DFT results

Formula & Space group & Case & Theory & Remark & Result & expt. \\
\hline
C$_{6}$H$_{15}$ClN$_{2}$S & P$\bar{1}$ & - & r2SCAN+rVV10 & - & energy separation between the two highest valence bands 0.00 eV & - \\
HfNb$_{3}$C$_{2}$N$_{2}$ & Pmmm & - & GGA-PBEsol & - & electronic density of states near the Fermi level (within about 0.2 eV) 0.382 states/eV per atom; G$_{Hill}$ 181.5 GPa; isotropic Young's modulus in the Voigt–Reuss–Hill (VRH) scheme 452.7 GPa; Hill-averaged Poisson ratio 0.247; longitudinal wave speed c$_{L}$ in a polycrystal 7.508 km s⁻¹; aggregate shear-wave velocity V$_{S}$ 4.350 km s⁻¹ & - \\
InIrO$_{4}$ & P2$_{1}$/c & double counting: following, kelvin: 600 & r2SCAN+DMFT at 600 K, paramagnetic & - & energy gap from paramagnetic DMFT 0.0 eV & - \\
BaPtZnIn & R3m & - & HSE12s+SOC & - & calculated electronic band gap 0.00 eV & - \\
Ti$_{2}$CrRu & P4/mmm & - & r²SCAN & - & nearest-neighbour Ti–Cr distance 2.66 angstrom; nearest-neighbour Ti–Ru distance 2.66 angstrom & - \\
FePt$_{9}$Zn$_{2}$ & P4/mmm & - & r²SCAN & - & main component V$_{zz}$ of the EFG tensor at Fe 0.50 ×10²¹ V/m²; (V$_{xx}$ − V$_{yy}$)/V$_{zz}$ at the Fe site 0.00; main component V$_{zz}$ of the EFG tensor at Zn 0.14 ×10²¹ V/m²; (V$_{xx}$ − V$_{yy}$)/V$_{zz}$ at the Zn site 0.00; Zn quadrupolar coupling constant C$_{Q}$ (absolute value) 0.402 MHz; highest NQR transition frequency for Zn 0.121 MHz & - \\
YZrIr & P$\bar{6}$2m & - & r²SCAN & - & ρλ along the worst axis 21.0 ×10⁻¹⁶ Ω m² & - \\
Gd$_{3}$Y$_{5}$O$_{12}$ & P1 & - & HSE06 & - & calculated E$_{g}$ (direct) 5.44 eV & - \\
Pr$_{3}$NiSn$_{7}$ & Amm2 & - & r²SCAN & - & shear modulus 36 GPa; Young's modulus E 91 GPa & - \\
Fe$_{5}$Co$_{4}$Al & P4/m & - & r²SCAN & - & volume per atom 11.4 Å³ per atom & - \\
AgMo$_{6}$Te$_{6}$ & C2/m & - & r2SCAN+rVV10 & - & volume per atom 25.1 Å³ per atom & volume 24.63 Å³/atom (diffraction) \\
Tl$_{4}$(TeO$_{3}$)$_{3}$ & P3$_{1}$ & (20$\bar{2}$1) slab & r²SCAN & perhaps lowered by a distortion & γ$_{surf}$ 0.27 J m-2 & - \\
scrutinyite (plumbic oxide) & - & +1% uniaxial strain along [100] & GGA-PBEsol & - & min. optical phonon freq. at Γ (imag. as negative) 77.07 cm-1 & - \\
CaMgB$_{6}$O$_{8}$(OH)$_{6}$·3H$_{2}$O & P2/c & - & r²SCAN & - & incompressibility 49 GPa & - \\
orthorhombic-I hafnium dioxide & - & Ni substitutional on Hf (Ni$_\text{Hf}$) & HSE06 & - & ZPL energy for electron capture by the -1 charge state 4.66 eV; reorganisation energy λ for electron capture by a centre of charge -1 1.05 eV; mean phonon energy of the q → q − 1 electron-capture transition with q = -1 60 meV; lower-bound Huang-Rhys factor for capture of an electron by the defect with charge -1 17.4; classical barrier height E$_{b}$ for radiationless electron capture at defect charge -1 3.12 eV; PL peak position for radiative electron capture by the -1 charge state 3.61 eV & - \\
Ti$_{3}$MoSi$_{4}$ & Pmmm & +3% biaxial strain in the (001) plane, other dimensions held & r²SCAN & - & electronic density of states near the Fermi level (within about 0.2 eV) 0.570 states/eV per atom; strain-induced change in total energy 21.99 meV atom⁻¹; avg. in-plane stress (+ = tension) 8.115 GPa & - \\
Pt$_{3}$Cd$_{2}$Cu & P$\bar{3}$m1 & - & GGA-PBEsol & - & formation enthalpy -0.14 eV per atom & - \\
CaMgSi (calcium magnesium silicide) & Pnma & Li substitutional on Mg (Li$_\text{Mg}$) & HSE06 & - & (0/1-) defect level above the top of the valence band 0.00 eV; (0/1-) defect level below the bottom of the conduction band 0.29 eV & - \\
CaAcSb2 & P63/mmc & - & r²SCAN & - & formation enthalpy -1.24 eV per atom & - \\
Ca$_{2}$InVO$_{6}$ & P2$_{1}$/c & hole-type charge carriers & HSE06 + spin-orbit coupling & - & peak relaxation-time-normalized power factor at room temperature 22 ×10¹⁰ W/(m K² s); peak relaxation-time-normalized power factor at 600 K 27 ×10¹⁰ W/(m K² s); peak relaxation-time-normalized power factor at 900 K 26 ×10¹⁰ W/(m K² s) & - \\
natrochalcite-type NaCo₂Mo₂O₁₀H₃ & - & (001) slab, terminated by O over half a plane of Na and Mo, from the bulk band edges & r2SCAN+U & - & surface electron affinity χ 3.60 eV & - \\
YSnF7 & P21/c & S on F's site, site 4e at 0.02 0.74 0.95 & r2SCAN with HSE06 band edges & further charges may be stable & (3+/2+) defect level above the top of the valence band 1.75 eV; (3+/2+) defect level below the bottom of the conduction band 5.91 eV; (2+/1+) defect level above the top of the valence band 2.84 eV; (2+/1+) defect level below the bottom of the conduction band 4.83 eV; (1+/0) defect level above the top of the valence band 3.23 eV; (1+/0) defect level below the bottom of the conduction band 4.44 eV & - \\
tetragonal Pd₂CeAs₂ & #139 & - & r²SCAN & - & magnetic moment on the cerium atom 0.94 μB & - \\
Cd4S3Te & Cm & -1.5% uniaxial strain along [100] & GGA-PBEsol & - & min. optical phonon freq. at Γ (imag. as negative) 28.76 cm-1 & - \\
C$_{7}$H$_{14}$ClN$_{10}$NdO$_{6}$ & P$\bar{1}$ & - & r2SCAN+rVV10 & - & average Bader volume of Nd 16.4 Å3; average Bader volume of C 6.3 Å3; average Bader volume of O 15.2 Å3; average Bader volume of N 13.1 Å3; average Bader volume of H 4.1 Å3; average Bader volume of Cl 31.3 Å3 & - \\
Ba$_{3}$In$_{2}$O$_{4}$S$_{2}$ & I4/mmm & - & r²SCAN & - & energy above the ground-state hull 83 meV atom⁻¹; E$_{coh}$ per atom 4.74 eV per atom; density 5.77 g cm⁻³ & - \\
MgCdZnS3 & Cm & neutral S vacancy (next to 2 Cd, 1 Mg and 1 Zn), 36-atom cell, from the pure elements & r2SCAN+D3(BJ)-ATM & doubtful: it includes the strain energy of another functional's geometry & formation energy 3.48 eV & - \\
LuRuIn5 & P4/mmm & on the lattice of LaRuIn5 & HISS+SOC & - & electronic density of states near the Fermi level (within about 0.2 eV) 0.295 states/eV per atom & - \\
ordered CuI$_{0.5}$Cl$_{0.5}$ & I$\bar{4}$2d & - & r²SCAN & - & main component V$_{zz}$ of the EFG tensor at Cu -0.84 ×10²¹ V/m²; (V$_{xx}$ − V$_{yy}$)/V$_{zz}$ at the Cu site 0.17; Cu quadrupolar coupling constant C$_{Q}$ (absolute value) 4.45 MHz; highest NQR transition frequency for Cu 2.24 MHz; main component V$_{zz}$ of the EFG tensor at I -4.16 ×10²¹ V/m²; (V$_{xx}$ − V$_{yy}$)/V$_{zz}$ at the I site 0.00 & - \\
Cs$_{3}$Bi$_{2}$NpS$_{6}$ & C2/m & - & r2SCAN+rVV10 & - & nearest-neighbour Np–S distance 2.84 angstrom; nearest-neighbour Bi–S distance 2.86 angstrom; nearest-neighbour Cs–S distance 3.46 angstrom & - \\
EuZnSbF & P4/nmm & at 300 K & r²SCAN & - & frequency at 50% cumulative lattice thermal conductivity 44 cm-1; frequency at 90% cumulative lattice thermal conductivity 87 cm-1 & - \\
HgCdTe2 & Pbcn & - & r2SCAN+rVV10 shifted to the HSE06 gap & - & refractive index for 589 nm light polarised parallel to the a-axis 3.67; refractive index along the b axis at 589 nm 3.09; index of refraction along c at a wavelength of 589 nm 3.68 & - \\